Calculations on calcite-type cadmium carbonate with DFT-PBEsol yield a bulk modulus of 103 GPa. In the lab, it shows a bulk modulus of 98 GPa (powder, 295 K, X-ray P-V data to 7.3 GPa). With r²SCAN+U, we obtain for Mg3Mn2O8 (Cmce, No. 64) a bulk modulus of 122 GPa. With DFT-r2SCAN, we obtain for NiRhRuTi (Pmmm, No. 47) a bulk modulus of 244 GPa. With DFT-PBEsol, we obtain for NaSr2LaTe4 (P2/m) a bulk modulus of 35 GPa. With DFT-r2SCAN, we obtain for Rh2In3 (P-3m1) a bulk modulus of 129 GPa. With DFT-r2SCAN, we obtain for BiO6SbZr (P-31c, No. 163) a bulk modulus of 142 GPa. With r²SCAN+rVV10, we obtain for C6H16N2O7P2Zn (P-1, No. 2) a bulk modulus of 30 GPa. With DFT-r2SCAN, we obtain for full-Heusler Ga2IrLi a bulk modulus of 142 GPa.